Simulation summary

r2SCAN meta-GGA predicts that Hf2In5 [P4/mbm, tetragonal] has a volume-normalized absorption cross section of a small nanosphere in water (400–700 nm) of 13 μm²/μm³ and a volume-normalized absorption cross section of a small nanosphere in water (700–1350 nm) of 4.7 μm²/μm³.
HSE06 hybrid DFT predicts that SiO2 [R-3m] has a calculated smallest direct gap of 7.11 eV. In experiments on SiO2 (P42/mnm), the optical gap is 8.75 eV (single crystal, 290 K, optical absorption threshold).
r2SCAN meta-GGA predicts that Pt9Zn2Zr [P4/mmm, tetragonal] has a ΔH_f of -0.6 eV atom⁻¹.
r2SCAN+rVV10 predicts that P4/mmm CoPt(001) on F-43m CdS(100) has a minimum atom–atom distance between film and substrate of 2.28 Å and an interface dipole of -1.87 eV.
r2SCAN meta-GGA gives Al6Ba2O11 [Pnnm, orthorhombic] an E_hull of 0.0 meV atom⁻¹, an E_coh of 6.32 eV atom⁻¹ and a mass per unit volume of 4.28 g/cm³.
r2SCAN meta-GGA gives CaPdSn2 [P21/m, monoclinic] an unscreened free-carrier plasma energy ħω_p of 4.72 eV, a smallest principal value of unscreened ħω_p of 3.38 eV, a first (lowest) plasmon energy of 12.49 eV, a solar absorptance of an opaque sample of 44 %, a visible transmittance T_vis at a film thickness of 10 nm of 32 % and a width of the hyperbolic frequency range of 0.00 eV.
r2SCAN with spin–orbit coupling gives CuFe5Pt6 [Cmmm, orthorhombic] a spin part of the magnetisation of 1.31 T.
HSE06 hybrid DFT predicts that a chlorine dopant on an oxygen site in triclinic B2Mg2O5 (2i Wyckoff site with reduced coordinates (0.27, 0.72, 0.51)) has a (+1/-1) thermodynamic transition level above the valence band edge of 4.67 eV and a (+1/-1) thermodynamic transition level below the conduction band edge of 2.50 eV.
r2SCAN+rVV10 predicts that C6H8CdN6O6 [P21/c, monoclinic] has an avg. Bader vol. (Cd) of 15.6 Å3, an avg. Bader vol. (C) of 6.9 Å3, an avg. Bader vol. (O) of 16.6 Å3, an avg. Bader vol. (N) of 14.5 Å3 and an avg. Bader vol. (H) of 2.9 Å3.
PBEsol+DMFT gives MoNbO6Ti [P-31c, trigonal] (remark: not the ground state) a max. long-lived d moment (PM state) of 2.728 Bohr magnetons and a maximum instantaneous local moment of a d shell of 2.914 Bohr magnetons.
r2SCAN meta-GGA gives Au8YZn4 [I4/mmm, tetragonal] an avg. Bader vol. (Y) of 15.1 Å3, an avg. Bader vol. (Au) of 20.6 Å3 and an avg. Bader vol. (Zn) of 11.4 Å3.
r2SCAN meta-GGA predicts that Ag2InMg4Pd [R-3m, rhombohedral] has a CIELAB lightness L* of 92, a CIELAB a* of -2, a yellowness (b*) of 1 and a chroma C* of 2.